Simulation summary

When LaGaOS₂ (space group Pca2₁) is calculated with r2SCAN meta-GGA, the heat capacity C_v at 50 K is 27.0 J/(mol K), the heat capacity C_v at 100 K is 61.0 J/(mol K), the heat capacity C_v at 200 K is 96.5 J/(mol K), the heat capacity C_v at 298 K is 110.0 J/(mol K), the heat capacity C_v at 600 K is 120.5 J/(mol K) and the heat capacity C_v at 1000 K is 123.0 J/(mol K).
When YNi₃AuB (space group P6/mmm) is calculated with r2SCAN meta-GGA, the heat capacity C_v at 50 K is 35.4 J/(mol K), the heat capacity C_v at 100 K is 81.6 J/(mol K), the heat capacity C_v at 200 K is 117.6 J/(mol K), the heat capacity C_v at 298 K is 132.0 J/(mol K), the heat capacity C_v at 600 K is 144.6 J/(mol K) and the heat capacity C_v at 1000 K is 147.6 J/(mol K).
When BaSrFe₄P₂As₂ (space group Amm2) is calculated with PBEsol+DMFT, the electronic specific heat coefficient C_el/T is 20.77 mJ/(mol K²).
We ran r2SCAN meta-GGA on Sc5Mg4Pd2 (space group Pbam) and found that its distance to the convex hull is 0.0 meV/atom, its cohesion energy is 3.59 eV per atom, its N(E_F) is 0.90 per eV per atom, its γ_bare is 23.2 mJ/(mol K²) and its density is 3.77 g cm⁻³.
When Sc₂Ir₃Al₉ (space group C2/c) is calculated with r2SCAN meta-GGA, the distance to the convex hull is 0.0 meV/atom, the cohesion energy is 5.31 eV per atom, the N(E_F) is 0.33 per eV per atom, the γ_bare is 10.8 mJ/(mol K²), the density is 6.79 g cm⁻³ and the ΔE_f with SOC is -0.890 eV per atom.
When Cu₂ScF₈ (space group C2/m) is calculated with r2SCAN meta-GGA, the distance to the convex hull is 44 meV/atom, the cohesion energy is 4.32 eV per atom, the N(E_F) is 0.09 per eV per atom, the γ_bare is 2.3 mJ/(mol K²) and the density is 4.13 g cm⁻³.
When Fe₂AlB₂ (space group Cmmm) is calculated with r2SCAN meta-GGA, the distance to the convex hull is 0.0 meV/atom, the cohesion energy is 5.37 eV per atom, the N(E_F) is 0.13 per eV per atom, the γ_bare is 1.55 mJ/(mol K²) and the density is 5.88 g cm⁻³.
When Ce3Pd3Bi4 (space group I-43d) is calculated with r2SCAN+rVV10, the distance to the convex hull is 12 meV/atom, the cohesion energy is 4.54 eV per atom, the N(E_F) is 0.86 per eV per atom, the γ_bare is 20.2 mJ/(mol K²), the density is 10.34 g cm⁻³ and the ΔE_f with SOC is -0.872 eV per atom.
When SrY4S6 (space group Cmcm) is calculated with r2SCAN meta-GGA, the distance to the convex hull is 21 meV/atom, the cohesion energy is 5.65 eV per atom, the N(E_F) is 0.29 per eV per atom, the γ_bare is 7.6 mJ/(mol K²) and the density is 4.10 g cm⁻³.
We ran r2SCAN meta-GGA on Sr₂CaSn₂ (space group P4/mbm) and found that its distance to the convex hull is 84 meV/atom, its cohesion energy is 3.16 eV per atom, its N(E_F) is 0.57 per eV per atom, its γ_bare is 6.75 mJ/(mol K²), its density is 4.25 g cm⁻³ and its ΔE_f with SOC is -0.722 eV per atom.
When PdAu3 (alloy, Fm-3m) is measured, the formation enthalpy is -32 kJ/mol (298 K, direct reaction calorimetry). When PdAu3 (space group I4/mmm) is calculated with r2SCAN meta-GGA, the distance to the convex hull is 0.0 meV/atom, the cohesion energy is 3.68 eV per atom, the N(E_F) is 0.30 per eV per atom, the γ_bare is 2.80 mJ/(mol K²), the density is 17.21 g cm⁻³ and the ΔE_f with SOC is -0.099 eV per atom.
We ran r2SCAN meta-GGA on Sc₃TaAl₈ (space group R3m) and found that its distance to the convex hull is 31 meV/atom, its cohesion energy is 4.52 eV per atom, its N(E_F) is 0.37 per eV per atom, its γ_bare is 10.4 mJ/(mol K²), its density is 4.27 g cm⁻³ and its ΔE_f with SOC is -0.455 eV per atom.
When Ti₆WAl₅ (space group Cmmm) is calculated with r2SCAN meta-GGA, the distance to the convex hull is 40 meV/atom, the cohesion energy is 4.86 eV per atom, the N(E_F) is 0.86 per eV per atom, the γ_bare is 24.2 mJ/(mol K²), the density is 5.22 g cm⁻³ and the ΔE_f with SOC is -0.351 eV per atom.
We ran a learned potential, quasi-harmonic to first order, at constant pressure, without any electrons' part, on a structure that the potential relaxed and DFT didn't on Ag2HfTe3 (space group C2/m) and found that its heat capacity at constant pressure at 300 K by a learned potential is 148.2 J/(mol K).
When MgCo₂Al₉ (space group P6/mmm) is calculated with r2SCAN meta-GGA, the distance to the convex hull is 55 meV/atom, the cohesion energy is 3.83 eV per atom, the N(E_F) is 0.27 per eV per atom, the γ_bare is 7.6 mJ/(mol K²) and the density is 3.21 g cm⁻³.
When Y₅Pt (space group C2/m) is calculated with r2SCAN meta-GGA, the distance to the convex hull is 99 meV/atom, the cohesion energy is 4.79 eV per atom, the N(E_F) is 0.74 per eV per atom, the γ_bare is 10.44 mJ/(mol K²), the density is 6.02 g cm⁻³ and the ΔE_f with SOC is -0.397 eV per atom.